r2SCAN+rVV10 gives rhombohedral LaPtNiSn in R3m, no. 160 a volume of 21.2 Å³ per atom. AM05 gives orthorhombic V₄CdO₁₀ in Amm2, no. 38 a net moment of 0.13 μB per atom. r2SCAN with HSE06 band edges predicts that interstitial S in Zn4SeS3 in P-43m has a zero phonon line (electron capture at charge +1) of 2.53 eV, a relaxation energy (electron capture at charge +1) of 0.38 eV, a mean phonon energy (electron capture at charge +1) of 39 meV, a lower bound on the Huang Rhys factor (electron capture at charge +1) of 9.8, a classical barrier to nonradiative capture (electron capture at charge +1) of 3.05 eV and an emission peak if radiative (electron capture at charge +1) of 2.15 eV. LDA gives B27 hafnium monoboride an energy of formation of -0.77 eV per atom. In the lab, HfB (phase not stated) shows a formation enthalpy of -47 kcal/mol (298 K). r2SCAN+rVV10 predicts that tetragonal Ba₂CuTe₂F₂ in P-4m2, no. 115 has an interband ε2 (0.5 eV) of 1.4, an interband ε2 (0.75 eV) of 0.28, an interband ε2 (1 eV) of 0.04, an interband ε2 (1.25 eV) of 0.48, an interband ε2 (1.5 eV) of 1.8 and an interband ε2 (2 eV) of 2.3. r2SCAN+rVV10 and r2SCAN gives hexagonal W₇MoSe₁₆ in P-6m2, no. 187 (remark: signs depend on the cell's orientation) a piezoelectric strain coefficient (d22) of -0.1 pC/N. r²SCAN gives trigonal SrRhIrO₆ in P312, no. 149 an elastic constant (C11) of 206 GPa, an elastic constant (C12) of 116 GPa, an elastic constant (C13) of 69.0 GPa, an elastic constant (C33) of 102 GPa, an elastic constant (C44) of 40.1 GPa and an elastic constant (C15) of -12.5 GPa. HSE predicts that trigonal Bi₄ThO₁₂ in P-31m, no. 162 has a theoretical band gap with spin-orbit coupling of 2.61 eV. r²SCAN predicts that cubic AgHf₄S₈ in F-43m, no. 216 has a colour CIELAB (L*) of 59, a colour CIELAB (a*) of 2, a colour CIELAB (b*) of -14 and a colour CIELAB (C*) of 14. vdW-DF-cx predicts that YAl2 in Fd-3m has an energy of formation of -0.56 eV per atom. Experiment gives it a formation enthalpy of -160.4 kJ/mol (Calvet calorimetry). r²SCAN predicts that tetragonal Cu₃AsO₄ in I-42m, no. 121 has a density of 5.71 g/cm³. HSE06 + spin-orbit coupling predicts that InP/In0.375Al0.625P0.5Sb0.5 on InP(001) has an electron barrier from the first layer into the second of 0.606 eV, a hole barrier from the first layer into the second of -0.593 eV, a theoretical first layer's gap of 1.384 eV and a theoretical second layer's gap of 1.397 eV. r²SCAN predicts that tetragonal Hf₄TaZn₃ in P4/mmm, no. 123 has an electrons per atom (filled shells, Hf 5d) of 3.4, a band centre from the Fermi level (filled shells, Hf 5d) of -1.89 eV, an electrons per atom (filled shells, Ta 5d) of 4.0, a band centre from the Fermi level (filled shells, Ta 5d) of -1.65 eV, an electrons per atom (filled shells, Zn 3d) of 9.9 and a band centre from the Fermi level (filled shells, Zn 3d) of -7.36 eV. r²SCAN predicts that cubic ScZrRuIr in F-43m, no. 216 has a shear modulus of 87.7 GPa, a Young's modulus of 228 GPa, a Poisson ratio of 0.30, a density of 10.5 g/cm³, a hydrostatic bulk modulus of 187 GPa and a universal anisotropy index of 0.05. r²SCAN gives Al (aluminum) a density of 2.82 g/cm³, an energy above competing phases of 1 meV/atom, a cohesive energy of 3.59 eV/atom and a states at Fermi level of 0.37 per eV per atom. Experiment gives Al (Fm-3m) a density of 2.7 g/cm³ (cubic, 293 K) and a cohesive energy of 330 kJ/mol (sublimation enthalpy at 298 K). r²SCAN gives BaSi on Si(111), with segregated Be an interface energy of 0.58 J/m².